1. LiGe (P4/mmm), compare: structure: LDA against the same structure energy in LDA above the lower structure in its try's report -3 meV per atom
2. Cu3Mn (Pmmm, orthorhombic), (001)-plane biaxial strain: +1.5%: PET-OMat-S (machine-learned potential) (remark: doubtful: it relaxed to a cell whose proportions differ from the given one's by over 8%) energy relative to the unstrained cell 2.746 meV/atom, mean in-plane stress, positive in tension 2.381 GPa
3. Al: EAM (force field) volume 16.6 Å³/atom; vs observed: volume 16.41 Å³/atom (diffraction)
4. LiNiZnAl (F-43m, cubic): r2SCAN meta-GGA net moment 0.00 μB/atom